DFT results

With DFT-r2SCAN, we obtain for CuInSn [P4/nmm] an average volume per atom of 21.4 Å3/atom.
With DFT-HSE06, we obtain for trigonal CoPaI$_{6}$ [#162] a maximum absolute site-projected moment within Co spheres of 2.10 μB and a maximum absolute site-projected moment within Pa spheres of 0.17 μB.
Calculations on cubic LaIrSi [#198] with DFT-r2SCAN yield a superconducting critical temperature T$_{c}$ at μ* = 0.10 of 0.12 K and a superconducting critical temperature T$_{c}$ at μ* = 0.16 of 0.00 K.
Calculations on triclinic Cu$_{5}$O$_{2}$(AsO$_{4}$)$_{2}$ [#2] (at a temperature of 300 K) with DFT-r2SCAN yield a cubic force at classical thermal amplitudes (% of harmonic) of 18, a 4ph percentage of the scattering rate of heat-carrying modes of 27 and an off-diagonal contribution to lattice thermal conductivity in percent of 21.
With DFT-r2SCAN, we obtain for Nb4W2CoAg [R-3m] an average volume per atom of 16.6 Å3/atom.
With DFT-r2SCAN, we obtain for orthorhombic ZrNbSb [#62] a formation energy of -0.62 eV atom⁻¹.
Calculations on LaZn3Ge [I4mm] with DFT-PBEsol yield a formation energy of -0.50 eV atom⁻¹.
Calculations on substitutional Cu on the Au site in tetragonal PdAuSn [#107] (1/9 substitution) with DFT-r2SCAN yield a ΔE$_{sub}$ of 0.16 eV.
Calculations on rhombohedral NiPtF$_{6}$ [#148] (biaxially strained by +1.5% in the (10-10) plane) with DFT-HSE06 yield an average volume per atom of 12.8 Å3/atom. Experiment gives unstrained NiPtF6 (R-3) a volume of 12.00 Å³/atom (diffraction).
With DFT-r2SCAN, we obtain for trigonal MgRhF$_{6}$ [#149] an elastic constant C$_{11}$ of 103 GPa, an elastic constant C$_{12}$ of 44.8 GPa, an elastic constant C$_{13}$ of 53.9 GPa, an elastic constant C$_{33}$ of 130 GPa, an elastic constant C$_{44}$ of 53.7 GPa and an elastic constant C$_{15}$ of 6.0 GPa.
Calculations on Pd2Pt6In [Imm2] with vdW-DF-cx (remark: doubtful: it includes the strain energy of another functional's geometry) yield a formation energy of -0.18 eV atom⁻¹.
Calculations on orthorhombic F [#64] with QSGW yield a theoretical minimum direct band gap of 12.28 eV.
With DFT-r2SCAN, we obtain for a (0 1 0)-oriented surface of triclinic CaSn$_{2}$O$_{5}$ [#2] (O-terminated, with O and Ca beneath) a height of occupied surface states above the valence-band maximum (VBM) of 1.23 eV and a mean in-plane tensile surface stress of -0.4 N/m.
With r2SCAN with spin-orbit coupling, we obtain for rhombohedral Bi$_{2}$SnSe$_{4}$ [#166] a signed inversion gap at the r2SCAN level (positive if normal, negative if inverted) of -0.10 eV.
Calculations on Ag2BiO3 [Pnn2] with DFT-r2SCAN yield a number of 2p electrons per oxygen atom in filled states of 5.0 and a VBM-referenced center of mass of the occupied O 2p partial DOS of -3.40 eV.
Calculations on tetragonal AgSn$_{4}$Se$_{5}$ [#87] with r2SCAN+rVV10 yield a formation energy of -0.39 eV atom⁻¹.